Calculated properties

spinel magnesium ferrite was studied in r²SCAN+U, where its ∂Eg/∂p equals -7.5 meV/GPa, its calculated band gap volume deformation potential equals 1.30 eV, its calculated dE_g^dir/d ln V equals 1.30 eV, its volume scaling exponent of the magnetic moment equals 0.04 and its bulk modulus (K) equals 174 GPa. In experiments on MgFe2O4 (Fd-3m), the bulk modulus is 170.5 GPa (spinel, 300 K, powder XRD equation of state).